First-principles data

Crystal  Space group  Case  Functional  Calculated VBM–CBM gap [eV]  experiment
TaMoB2  Amm2  -  r²SCANh  0.00  -
LiSn$_{2}$As$_{2}$  R-3m  -  r²SCAN  0.00  -
Cs$_{2}$Hg$_{2}$ZnPo$_{4}$  C222  -  r²SCAN+rVV10  0.00  -
LiZnVS$_{4}$  I-4  -  HSE  1.67  -
ScP3O9  R32  -  r²SCAN  5.64  -
CASN (CaAlSiN$_{3}$)  Cm  -  HSE  4.77  CaAlSiN3 (alloy, Cmc21): band gap = 5.0 eV
BaSn(BO$_{3}$)$_{2}$  P312  -  r²SCAN  3.47  -
theta-Al2O3  C2/m  -  HSE  6.49  band gap = 7.4 eV (θ)
cubic silver oxide  Pn-3m  at 3 GPa  r²SCANh  1.03  Ag2O (Pn-3m) at ambient pressure: band gap = 1.4 eV (direct, approximate)
Pb$_{2}$ZnTe$_{3}$  R3m  -  HSE  1.24  -
LiCuHgBr$_{4}$  I-4  -  HSE  2.10  -
TlCuI2  I-4m2  -  HSE06+D3  2.30  -
GaB$_{2}$P$_{3}$  P3m1  -  r²SCAN  0.32  -
Li1 N1 O3  R3̄c, No. 167  -  HSE06@PBE  5.14  -
lithium niobate (LiNbO$_{3}$)  C2/m  -  HSE  5.17  LiNbO3 (R3c): optical gap = 3.7 eV (298 K)
LaTiNbO$_{6}$  R3  -  HSE  3.62  -
GST (Ge$_{2}$Sb$_{2}$Te$_{5}$)  Cm  -  r²SCAN+D4  0.59  Ge2Sb2Te5 (hexagonal): optical gap = 0.5 eV (degenerate p-type, Burstein-Moss shifted)
CsGeBrI$_{2}$  P4/mmm  on the lattice of CsGeClI2  GGA-PBEsol  0.00  -
cubic perovskite CsHgF$_{3}$  Pm-3m  at 2.5 GPa  HSE06@PBE  2.58  -
AlP$_{2}$  P6/mmm  -  r²SCAN  0.00  -
cubic boron nitride  -  -  HSE06+D3(BJ)  5.80  band gap = 6.4 eV (cubic)
AgCuSn$_{2}$  P3m1  -  WC  0.00  -
CsInO  C2/m  -  HSE  1.49  -
In$_{2}$Ta$_{3}$Cl$_{9}$  C2/m  -  HSE  1.67  -